First-principles data

blue gold (AuIn2), -1% uniaxial strain along [110] by PET-MAD-S 1.6 (machine-learned potential) => volume 23.6 Å³/atom; vs lab value: unstrained AuIn2 (Fm-3m): volume 22.91 Å³/atom (diffraction)
LuRu2Sn (#225) by DFT-PBEsol => density 12.21 g/cm³, mean distance to the nearest neighbour 2.798 Å, lattice constant a 6.461 Å, mean distance from the Ru site to its 8 nearest neighbours 2.798 Å
BaRu2O6 (P-31m) by DFT-r2SCAN => density 5.34 g/cm³, cohesive energy 5.13 eV/atom
RbLiFe2O4 (#28) by DFT-r2SCAN => volume 14.9 Å³/atom
Cd2PbS3 (#119) by DFT-PBEsol => lowest optical phonon at the zone centre (negative if imaginary) 19.69 cm⁻¹
Ta2MoS6 (#8) by r2SCAN+rVV10 => density 6.33 g/cm³, energy above competing phases 17 meV/atom, cohesive energy 5.69 eV/atom, states at Fermi level 0.55 per eV per atom
3C-SiC (F-43m), +2% biaxial strain in the (110) plane by GW (G₀W₀@PBEsol) => calculated smallest direct gap 5.280 eV; vs lab value: unstrained SiC (cubic, F-43m): smallest direct gap 6.0 eV (300 K)
lead magnesium tungstate (Pb2MgWO6) (#225) by DFT-r2SCAN => net moment 0.00 μB/atom
Co3GaSnS2 (#166), Pb_Ga center, 1 in 4 by DFT-PBEsol => substitution energy 0.67 eV
hcp lead by DFT-PBEsol => density of states within about 0.2 eV of the Fermi level 0.547 states/eV per atom, shear modulus (Hill average) 11.12 GPa, Young's modulus (Hill average) 30.89 GPa, Poisson's ratio (Hill average) 0.389, longitudinal speed of sound in a polycrystal 2.309 km/s, transverse speed of sound in a polycrystal 0.984 km/s; vs lab value: Pb (Fm-3m): shear modulus 5.59 GPa (cast), Young's modulus 16 GPa (thin rod), Poisson's ratio 0.44 (cast), longitudinal speed of sound 2050 m/s, or 2.05 km/s, transverse speed of sound 690 m/s (298 K, rolled)
TaGaN2 (P3m1) by DFT-PBE => density of states within about 0.2 eV of the Fermi level 0.438 states/eV per atom, mean Fermi velocity 3.849 10⁵ m/s
Be2GeSiN4 (#6) by r2SCANh => net moment 0.00 μB/atom
Eu2Pd6P3 (P-62m) by r2SCAN+rVV10 => shear modulus 49 GPa, Young's modulus 130 GPa
Pb2SSe (#156) by DFT-PBEsol => lowest optical phonon at the zone centre (negative if imaginary) 36.17 cm⁻¹
ZrTaC2 (#129) by DFT-PBEsol => calculated band gap 0.00 eV
NdIrSi3 (I4mm) by DFT-PBEsol => mean linear thermal expansion at 300 K in the full quasi-harmonic approximation by PBEsol 8.6 10⁻⁶/K
Li2YBiI6 (P21/m) by r2SCAN+D4 => density 4.70 g/cm³, energy above competing phases 54 meV/atom
Li7Lu2Ir3 (#123) by r2SCAN, for the best-conducting or the mean polarisation (remark: above a zero of ε1 at 4.56 eV that is too damped to count) => energy of the lowest plasmon for the best-conducting or the mean polarisation 11.32 eV
ceria (CeO2) (#225) by DFT-HSE06 => calculated band gap 3.51 eV; vs lab value: band gap 3.2 eV (bulk)
K2Na(BF4)3 (#198) by r2SCAN+rVV10 => energy of formation -3.21 eV/atom
TlCaCl3 (Cmcm) by DFT-HSE06 => calculated least direct gap 5.24 eV
CaYRh4Sn2 (#123) by DFT-r2SCAN => volume 17.8 Å³/atom
WSTe (#160), sheet, 4 layers by PBE+D3(BJ) => cleavage energy 0.87 J/m2
tungsten mononitride (WN) (#194), +0.75% uniaxial strain along [1-100] by DFT-PBE => density of states within about 0.2 eV of the Fermi level 0.324 states/eV per atom, energy relative to the unstrained cell 0.867 meV/atom, uniaxial stress, positive in tension 3.983 GPa
AgLaI (#164) by r2SCAN+rVV10 => volume 34.4 Å³/atom
CaAu2Cd (#225), Zn_Au center, 1 in 16 by DFT-PBEsol => substitution energy 0.66 eV
Nb2MoRu (P4/mmm) by PET-MAD-S 1.6 (machine-learned potential) => bulk modulus 178 GPa
Sr3Mg (#221) by DFT-r2SCAN => volume 45.8 Å³/atom
platinum dioxide (PtO2), sheet, two layers, turned 180°, O over O by rSCAN => ionization energy 7.38 eV
face-centered cubic platinum by DFT-r2SCAN => net moment 0.00 μB/atom
barium platinate (BaPtO3) (#12) by DFT-r2SCAN => net moment 0.00 μB/atom
sphalerite (zinc sulfide), +2% biaxial strain in the (001) plane, other dimensions held by DFT-PBEsol => calculated smallest direct gap 1.881 eV; vs lab value: unstrained ZnS (sphalerite, F-43m): band gap 3.6 eV